LDA gives Ta6CN2 (space group P312) an E<sub>f</sub> of -1.14 eV per atom.
r²SCAN+rVV10 predicts that Y<sub>2</sub>CTe (space group P6<sub>3</sub>/mmc) has an E<sub>f</sub> of -1.12 eV per atom.
r²SCAN+rVV10 gives ScCr<sub>2</sub>As<sub>2</sub> (scandium chromium arsenide) (space group Cmcm) an E<sub>f</sub> of -0.69 eV per atom.
r²SCAN+rVV10 predicts that Rb<sub>3</sub>AlP<sub>2</sub> (rubidium aluminum phosphide) (space group Ibam) has an E<sub>f</sub> of -0.60 eV per atom.
LDA predicts that Cd<sub>2</sub>Hg<sub>3</sub>STe<sub>4</sub> (space group R3m) (remark: doubtful: it includes the strain energy of another functional's geometry) has an E<sub>f</sub> of -0.22 eV per atom.
r²SCAN+rVV10 gives NbIrTe4 (space group Pmn21) (no spin) an E<sub>f</sub> of -0.46 eV per atom.
r2SCAN predicts that Co<sub>2</sub>MnSi (cobalt manganese silicide) (space group Imm2) has an E<sub>f</sub> of -0.29 eV per atom. Experiment gives Co2MnSi (Fm-3m) a formation enthalpy of -169 kJ/mol (at 298 K, by direct synthesis calorimetry).
LDA predicts that the Sr-Au-Ga compound Sr<sub>2</sub>AuGa<sub>3</sub> (space group P-6m2) has an E<sub>f</sub> of -0.60 eV per atom.
r²SCAN+rVV10 gives Y<sub>2</sub>S<sub>2</sub>BrCl (space group Pmm2) an E<sub>f</sub> of -2.42 eV per atom.
r2SCAN gives Be<sub>2</sub>CuGaTe<sub>4</sub> (beryllium copper gallium telluride) (space group I-42m) an E<sub>f</sub> of -0.39 eV per atom.
r²SCAN+D3(BJ)-ATM gives LaScNb<sub>2</sub>O<sub>8</sub> (lanthanum scandium niobium oxide) (space group I-4) an E<sub>f</sub> of -3.35 eV per atom.
r²SCAN+rVV10 predicts that LiBi2Cl7 (space group P-1) has an E<sub>f</sub> of -1.36 eV per atom.